Table 2. Electron affinity of some elements
Element	EA (eV)
neodymium	0.097
europium	0.12